Calculations on Co1 O10 P2 Ti2 in P2<sub>1</sub>/c with HSE06 hybrid DFT yield an electronic dielectric constant of 3.66, a RI of 1.91, a n<sub>max</sub> − n<sub>min</sub> of 0.161, a reflectivity below the band gap of 0.098 and a clamped-ion polarisability of 19.5 Å³ per formula unit.
With r2SCAN+U, we obtain for CeH2CP2O6 in C2/m an electronic dielectric constant of 3.81, an ionic part of the relative permittivity of 6.22, a RI of 1.95, a n<sub>max</sub> − n<sub>min</sub> of 0.184, a reflectivity below the band gap of 0.104 and a clamped-ion polarisability of 16.4 Å³ per formula unit.
Experiment gives YF3 (Pnma) an electronic permittivity of 2.397 (along b, 295 K, polarized infrared reflectance) and a refractive index of 1.46 (at 2500 nm). With r2SCAN meta-GGA, we obtain for YF3 in Pm-3m an electronic dielectric constant of 1.89, an ionic part of the relative permittivity of 4.14, a RI of 1.37, a n<sub>max</sub> − n<sub>min</sub> of 0.000, a reflectivity below the band gap of 0.025 and a clamped-ion polarisability of 4.50 Å³ per formula unit.
Calculations on Li<sub>2</sub>GeF<sub>6</sub> (lithium hexafluorogermanate) in P321 with r2SCAN meta-GGA yield an electronic dielectric constant of 2.04, an ionic part of the relative permittivity of 4.26, a RI of 1.43, a n<sub>max</sub> − n<sub>min</sub> of 0.013, a reflectivity below the band gap of 0.031 and a clamped-ion polarisability of 5.67 Å³ per formula unit.